DFT results

According to strained cells' stresses (r²SCAN+rVV10), KMgSb in P4/nmm has a longitudinal modulus used as AMSET input of 49 GPa.
At the r²SCAN level, Ca8Rh2Pt in Cm shows a formation energy per atom of -0.4 eV atom⁻¹.
According to an estimate of Ce³⁺'s light (r²SCAN+U ΔSCF and a learned potential's force constants, scaled to measurement), Ba(SCN)2 in C2/c has a predicted energy of the 5d–4f luminescence of Ce³⁺ of 2.93 eV.
At the AM05 level, the (11-20) surface of CuCrS2 in R3m (3.5 Å film) shows a largest single-site spin moment (m_max) of 3.011 μB.
According to HSE, CeF6NaTl in P-31c has a computed VBM–CBM gap of 3.4 eV.
According to r²SCAN, Ca2TiO4 in P4122 has a V/N of 14 Å³/atom.
According to HISS, TiMo2NbC4 in Pmm2 has a density of electronic states g(E) within roughly 0.2 eV on either side of the Fermi level of 0.317 states/eV per atom.
At the r²SCAN level, Nb4Zn5 in I4/mmm shows a B0 of 135 GPa.
According to GGA-PBEsol, La2CoGe in R3m has a lowest zone-center optical phonon frequency (negative if imaginary) of 77.31 cm-1.
At the r²SCAN level, the (101) surface of PtCu4 in I4/m (ending in Cu over Cu and Pt) shows an E_surf of 1.8 J/m².
At the r²SCAN level, NaSr4SiS4 in P-4b2 (no spin) shows a V/N of 27 Å³/atom.
Measurements on Li2Pt3B (P4332) find a volume of 12.84 Å³/atom (diffraction). At the revPBE level, Li2Pt3B in P4332 shows a V/N of 14 Å³/atom.
According to r²SCAN+rVV10 with HSE06 band edges, MgI2(01-11) (P-3m1) deposited on NdOCl(001) (P4/nmm) (remark: 4f levels left out) has a ΔEv (MgI2 relative to NdOCl) of 1.50 eV and a ΔEc (MgI2 relative to NdOCl) of -0.297 eV.
According to PET-MAD-S 1.6 (machine-learned potential), a HfP2Y(11-20) slab in R-3m (film thickness 7.6 Å) has an E_surf of 1.6 J/m².
According to PBEsol + spin-orbit coupling, Ta2C in Pnnm has a ħω_p,a of 2.7 eV, a plasma frequency along the b axis of 2.6 eV and a ħω_p,c of 2.3 eV.
According to r²SCAN, Fe8Nb3Rh in P3m1 has a formation energy per atom of 0.0 eV atom⁻¹.
According to r²SCAN+rVV10, Bi4Pd3PtSr2 in P-4m2 has a mean Sr Bader volume of 20.5 Å³, a mean Pd Bader volume of 23.8 Å³, a mean Pt Bader volume of 26.8 Å³ and a mean Bi Bader volume of 28.2 Å³.
According to r²SCAN, MgZn2WO6 in R3 has an electronic part of the relative permittivity (εel) of 4.63, an ε_ion of 18.4, an optical index n of 2.15, a birefringence Δn of 0.023, a reflectance in the transparent region below the gap of 0.134 and an electronic polarisability of 13.9 Å³ per formula unit.
According to r²SCAN, AgPS3 in C2/m has an electron effective mass mn* (density of states) of 1.6 m_0, a 300 K effective density of conduction-band states NC of 4.9e+19 cm⁻³, an energy distance from the lowest conduction band to the next of 0.77 eV, an effective mass (holes) of 2.1 m_0, a hole DOS effective mass of 6.1 m_0 and an effective valence band density of states (300 K) of 3.8e+20 cm⁻³.
According to HSE, Al_Si in beta-trisilicon tetranitride (remark: further charges may be stable) has a transition level ε(0/-1) measured from the VBM of 0.65 eV and a transition level ε(0/-1) measured down from the CBM of 5.12 eV.
According to HSE06+D3, an isolated sheet of PdSe4Sn in C2/m (N = 2 layers) has a cleavage energy of 0.3 J/m².
At the r²SCAN+rVV10 level, C12H11CuIN3O in P-1 shows a NN C–H separation of 1.08 Å, a NN C–O separation of 1.22 Å, a NN C–N separation of 1.34 Å, a NN Cu–N separation of 2.03 Å and a NN Cu–I separation of 2.64 Å.
At the r²SCAN level, Ti8Au2C3N3 in P-3m1 shows an unscreened free-carrier plasma energy ħω_p of 2.25 eV, a smallest principal Drude plasma energy ħω_p of 1.40 eV, a position of the lowest plasmon resonance of 12.17 eV, a negative of the ratio of the real to the imaginary part of the permittivity at 633 nm of 0.05, a percentage of solar radiation absorbed by an opaque slab of 40 % and a daylight transmission at 10 nm thickness of 29 %.
At the r²SCAN level, B4Mo2NbV in Amm2 shows a V/N of 10 Å³/atom.